r2SCAN + spin-orbit coupling run on 3R-Y2Ni7 finished: spin contribution to the magnetization = 0.16 T [lab value: saturation moment per atom = 0.06244 μB (3-layer polytype, polycrystal, 5 K, magnetisation to 9 T)]
r2SCAN + spin-orbit coupling run on V4Fe3Ru2 (space group P-3m1) finished: spin contribution to the magnetization = 0.56 T
r2SCAN + spin-orbit coupling run on CoNi14In (space group Amm2) finished: spin contribution to the magnetization = 0.71 T
r2SCAN + spin-orbit coupling run on Sc4CoPt3 (space group I4/mmm) finished: spin contribution to the magnetization = 0.11 T